DFT results

zircon-type cerium vanadate was studied in rev-vdW-DF2, where its elastic constant C33 equals 283 GPa, its elastic constant C44 equals 39.4 GPa and its elastic constant C66 equals 10.9 GPa.
Within rVV10, trigonal WHfS2Se2 in P-3m1 is found to have an elastic constant C33 of 51.74 GPa, an elastic constant C44 of 15.47 GPa and a Poisson's ratio (Hill average) of 0.217.
Within GGA-PBEsol, rhombohedral molybdenum triboride in R-3m is found to have an elastic constant C33 of 437.4 GPa, an elastic constant C44 of 258.8 GPa, a Poisson's ratio (Hill average) of 0.178, a longitudinal speed of sound in a polycrystal of 10.02 km/s, a transverse speed of sound in a polycrystal of 6.267 km/s and an elastic Debye temperature of 986.3 K.
Within GGA-PBEsol, hexagonal osmium in P6_3/mmc is found to have an elastic constant C33 of 891 GPa, an elastic constant C44 of 276 GPa and an elastic constant C66 of 276 GPa. Measurements on it find a C33 of 819.9 GPa (single crystal, 300 K), a C44 of 259.2 GPa (single crystal, 300 K) and a C66 of 268 GPa (single crystal).
Within RPBE, chromite (FeCr2O4) is found to have an elastic constant C33 of 226 GPa, an elastic constant C44 of 82.8 GPa and an elastic constant C66 of 82.8 GPa. When it is measured, the C44 is 117 GPa (chromite, spinel, single crystal, 298 K).
Within GGA-PBEsol, NbV2C2 in R-3m is found to have an elastic constant C33 of 435.5 GPa, an elastic constant C44 of 103.5 GPa, a Poisson's ratio (Hill average) of 0.264, a longitudinal speed of sound in a polycrystal of 8.040 km/s, a transverse speed of sound in a polycrystal of 4.551 km/s and an elastic Debye temperature of 679.4 K.
Within revPBE, wurtzite cadmium selenide in P6_3mc is found to have an elastic constant C33 of 68.3 GPa, an elastic constant C44 of 12.7 GPa and an elastic constant C66 of 13.8 GPa. In the lab, it shows a C33 of 84.51 GPa (single crystal, 300 K), a C44 of 13.17 GPa (hexagonal, single crystal, constant electric field) and a C66 of 14.45 GPa (single crystal, 298 K, constant electric field).
Within GGA-PBEsol, CrRu2In in R-3m (remark: not the ground state) is found to have an elastic constant C33 of 361.3 GPa, an elastic constant C44 of 82.73 GPa, a highest zone-centre vibration of the computed cell of 252.9 cm⁻¹, a largest spin moment on one atom of 1.618 μB, a Poisson's ratio (Hill average) of 0.331 and a longitudinal speed of sound in a polycrystal of 5.653 km/s.
Within GGA-PBEsol, tetragonal AlZn2Y3 in P4/mmm is found to have an elastic constant C33 of 91.29 GPa, an elastic constant C44 of 59.88 GPa, a Poisson's ratio (Hill average) of 0.269, a longitudinal speed of sound in a polycrystal of 4.702 km/s, a transverse speed of sound in a polycrystal of 2.645 km/s and an elastic Debye temperature of 312.1 K.
Within HSE06 hybrid DFT, tetragonal In2Lu2La2O in I4/mmm is found to have an elastic constant C33 of 109.2 GPa, an elastic constant C44 of 32.26 GPa, a Poisson's ratio (Hill average) of 0.223, a longitudinal speed of sound in a polycrystal of 3.923 km/s, a transverse speed of sound in a polycrystal of 2.342 km/s and an elastic Debye temperature of 258.3 K.
hexagonal rhenium diboride was studied in RPBE, where its elastic constant C33 equals 993 GPa, its elastic constant C44 equals 255 GPa and its elastic constant C66 equals 234 GPa. As measured, it has a C33 of 1023 GPa (hexagonal ReB2 type, 295 K, resonant ultrasound spectroscopy), a C44 of 269 GPa (hexagonal ReB2 type, 295 K, resonant ultrasound spectroscopy) and a C66 of 241 GPa (hexagonal ReB2 type, 295 K, resonant ultrasound spectroscopy).
MnP-type chromium arsenide was studied in revPBE+D3, where its elastic constant C33 equals 183 GPa, its elastic constant C44 equals 61.7 GPa and its elastic constant C66 equals 145 GPa.
Ca2N in R-3m was studied in RPBE, where its elastic constant C33 equals 50.5 GPa, its elastic constant C44 equals 3.1 GPa and its elastic constant C66 equals 34.1 GPa.
Within r²SCAN+D3, hexagonal diiron phosphide in P-62m is found to have an elastic constant C33 of 356 GPa, an elastic constant C44 of 136 GPa and an elastic constant C66 of 120 GPa.
TaTi3S4Se4 in P3m1 was studied in rVV10, where its elastic constant C33 equals 46.52 GPa, its elastic constant C44 equals 2.63 GPa and its Poisson's ratio (Hill average) equals 0.345.
Within r²SCAN+D3, delafossite palladium cobaltate is found to have an elastic constant C33 of 614 GPa, an elastic constant C44 of 60.1 GPa and an elastic constant C66 of 112 GPa.
tetragonal Rh4ZrMg2Ge in P4/mmm was studied in GGA-PBEsol, where its elastic constant C33 equals 220.4 GPa, its elastic constant C44 equals 78.38 GPa, its Poisson's ratio (Hill average) equals 0.325, its longitudinal speed of sound in a polycrystal equals 5.497 km/s, its transverse speed of sound in a polycrystal equals 2.799 km/s and its elastic Debye temperature equals 380.6 K.
Within HSE06 hybrid DFT, zinc-blende CdTe in F-43m is found to have an elastic constant C33 of 51.0 GPa, an elastic constant C44 of 21.0 GPa and an elastic constant C66 of 21.0 GPa. In the lab, CdTe (F-43m) shows a C44 of 20.44 GPa (zincblende, 300 K).
Within GGA-PBEsol, tetragonal LiIr3 in P4/mmm is found to have an elastic constant C33 of 67.36 GPa, an elastic constant C44 of 136.9 GPa, a Drude plasma energy (mean over directions) of 6.497 eV, a Drude plasma energy (in the basal plane) of 6.951 eV, a Drude plasma energy (along c) of 5.478 eV and a resistivity times mean free path, ρλ (mean over directions) of 7.132 10⁻¹⁶ Ω m².
Within vdW-DF3-opt2, hexagonal tungsten carbide is found to have an elastic constant C33 of 962 GPa, an elastic constant C44 of 310 GPa and an elastic constant C66 of 238 GPa. As measured, WC (P-6m2) has a C33 of 972 GPa (single crystal) and a C44 of 328 GPa (single crystal, ultrasonic pulse-echo).
alpha-strontium phosphate in R-3m was studied in GGA-PBE, where its elastic constant C33 equals 163 GPa, its elastic constant C44 equals 34.4 GPa and its elastic constant C66 equals 36.0 GPa.
pyrochlore yttrium dititanate was studied in GGA-PBEsol, where its elastic constant C33 equals 352 GPa, its elastic constant C44 equals 101 GPa and its elastic constant C66 equals 101 GPa. In experiments on it, the C44 is 97.18 GPa (single crystal, resonant ultrasound spectroscopy).